Simulation summary

orthorhombic Ba2PO3N (#62) was studied in HSE06 hybrid DFT, where its calculated band gap equals 4.95 eV.
tetragonal SrCaSn (#129) was studied in r2SCAN shifted to the HSE06 gap, where its calculated onset above band gap equals 0.38 eV, its onset of direct absorption at 10 per μm equals 1.34 eV, its direct absorption at 589 nm equals 46 per μm and its efficiency of an ideal solar cell 0.5 μm thick by direct absorption equals 15.0 %.
monoclinic Y2ScZrSb4 (#10) was studied in r2SCAN+rVV10, where its reflectance (450 nm) equals 40 %, its reflectance (550 nm) equals 44 %, its reflectance (633 nm) equals 42 % and its reflectance (650 nm) equals 42 %.
Within r2SCAN meta-GGA, K2SrCr2O8 (R-3m) is found to have a volume of 14.9 Å³ per atom.
Within r2SCAN meta-GGA, orthorhombic BaAlSi (#62) is found to have a unscreened plasma energy of free electrons of 2.45 eV, a least unscreened plasma energy over polarisations of 1.70 eV, a lowest plasmon of 11.22 eV, a sunlight absorbed by an opaque piece of 55 %, a daylight through a 10 nm film of 38 % and a width of hyperbolic range of 0.00 eV.
Within r2SCAN meta-GGA, tetragonal SrPaO2N (#140) is found to have an electron density of states mass of 7.5 m_e, an effective density of conduction states at 300 K of 5.1e+20 per cm³, a distance to the next conduction band of 0.06 eV, a hole mass of 0.95 m_e, a hole density of states mass of 1.7 m_e and an effective density of valence states at 300 K of 5.6e+19 per cm³.
monoclinic KNaNi2O4 (#12) was studied in HSE06 hybrid DFT, where its calculated band gap equals 2.36 eV.
tetragonal MgNb4Ir5 (#123) was studied in r2SCAN meta-GGA, where its shear modulus equals 95.0 GPa, its Young's modulus equals 251 GPa, its Poisson ratio equals 0.32, its density equals 14.4 g/cm³, its hydrostatic bulk modulus equals 231 GPa and its universal anisotropy index equals 0.32.
C16H13N3S (P-1) was studied in r2SCAN meta-GGA, where its r2SCAN gap without the coupling equals 2.42 eV.
the MgTe(11-20)/Gd3GaO6(110) interface was studied in r2SCAN+rVV10, where its work of separation equals 0.904 J/m², its shortest distance across equals 1.95 Å and its interface dipole equals 1.72 eV.
orthorhombic MgAu2Zn3 (#71) was studied in r2SCAN meta-GGA, where its interband ε2 (3 eV) equals 10 and its interband ε2 (5 eV) equals 2.9.
Within r2SCAN+U, orthorhombic SrCmVO4 (#39) is found to have an electron density of states mass of 3.2 m_e, an effective density of conduction states at 300 K of 1.4e+20 per cm³, a distance to the next conduction band of its spin of 0.05 eV, a distance to the conduction bottom of the other spin of 0.56 eV, a hole mass of 3.9 m_e and a hole density of states mass of 6.1 m_e.
Within rVV10, trigonal YbMn2Sb2 (#164) (remark: not the ground state; doubtful: it relaxed to a cell whose proportions differ from the given one's by over 8%; 4f moments left out) is found to have a density of states within about 0.2 eV of the Fermi level of 1.153 states/eV per atom, a spin polarisation near the Fermi level of -42.50 % and a largest spin moment on one atom of 3.179 μB. Experimentally, YbMn2Sb2 (P-3m1) has an ordered moment of 3.6 μB (trigonal CaAl2Si2-type, for Mn, neutron diffraction).
Within r2SCAN meta-GGA, tetragonal CaNiIrP2 (#119) is found to have a states at the Fermi level per eV per atom of its element (Ca 3d) of 0.37, a states at the Fermi level per eV per atom of its element (Ni 3d) of 0.98, a states at the Fermi level per eV per atom of its element (Ir 5d) of 0.84 and a states at the Fermi level per eV per atom of its element (P 3p) of 0.32.
cubic K2Sn2O3 (#199) was studied in r2SCAN meta-GGA, where its bulk over shear modulus equals 1.40, its longitudinal sound speed equals 3.54 km/s, its transverse sound speed equals 2.14 km/s, its mean sound speed equals 2.37 km/s, its Debye temperature equals 256 K and its minimum lattice thermal conductivity equals 0.57 W/(m K).
Within HSE06 hybrid DFT, NiGeO3 (R-3) is found to have a free path beyond which half of the heat is carried at 300 K by the Boltzmann equation in HSE06 of 66.8 nm and a share of the heat-carrying phonons' scattering that is by four-phonon collisions at 300 K by the Boltzmann equation in HSE06 of 3.1 %.